| crystal | symmetry | functional | result | observed |
|---|---|---|---|---|
| LiAgSe | P1, No. 1 | HSE06 | calculated minimum direct energy gap 1.46 eV | - |
| PdMo<sub>2</sub>O<sub>7</sub> | C2, No. 5 | HSE06 | calculated minimum direct energy gap 3.32 eV; theoretical density 2.92 g/cm³; E<sub>compound</sub> − E<sub>competing</sub> phases 44 meV atom⁻¹ | - |
| SrTaO2N | Pmc21 | r2SCANh | calculated minimum direct energy gap 2.39 eV; calculated electronic band gap E<sub>g</sub> with SOC included 2.26 eV; theoretical density 7.97 g/cm³; E<sub>compound</sub> − E<sub>competing</sub> phases -38 meV atom⁻¹ | SrTaO2N (I4/mcm): band gap = 2.1 eV; SrTaO2N (perovskite, I4/mcm): optical gap = 2.2 eV (diffuse reflectance) |
| RbMnH<sub>3</sub> | P6<sub>3</sub>/mmc, No. 194 | r2SCAN | calculated minimum direct energy gap 1.36 eV | - |
| RbLiTe | P4/nmm, No. 129 | r2SCAN | calculated minimum direct energy gap 2.90 eV | - |
| elpasolite Rb<sub>2</sub>KVF<sub>6</sub> | - | r2SCAN+U | calculated minimum direct energy gap 1.89 eV | - |
| alpha′-Ga<sub>2</sub>S<sub>3</sub> | Cc, No. 9 | HSE06 | calculated minimum direct energy gap 2.95 eV | band gap = 3.05 eV (monoclinic, single crystal, 300 K, thermoreflectance) |
| NaAlS<sub>2</sub> | R-3m, No. 166 | r2SCAN | calculated minimum direct energy gap 3.63 eV | - |
| TlOF | Pmn2<sub>1</sub>, No. 31 | HSE06 | calculated minimum direct energy gap 0.96 eV; theoretical density 8.69 g/cm³; E<sub>compound</sub> − E<sub>competing</sub> phases 55 meV atom⁻¹ | TlOF (cubic, I213): density = 9.9 g/cm³ |
| LiBi<sub>3</sub>O<sub>4</sub>I<sub>2</sub> | Amm2, No. 38 | HSE06 | calculated minimum direct energy gap 3.27 eV | - |
| NaB<sub>3</sub>O<sub>5</sub> | C2, No. 5 | HSE06 | calculated minimum direct energy gap 6.35 eV; theoretical density 2.21 g/cm³; E<sub>compound</sub> − E<sub>competing</sub> phases 65 meV atom⁻¹ | (Na2O)0.25(B2O3)0.75 (alloy, amorphous): density = 2.266 g/cm³ (annealed glass, batch composition, Archimedes in kerosene) |
| CuAlSi<sub>2</sub>P<sub>4</sub> | I-4, No. 82 | HSE06 | calculated minimum direct energy gap 1.66 eV; theoretical density 3.03 g/cm³ | - |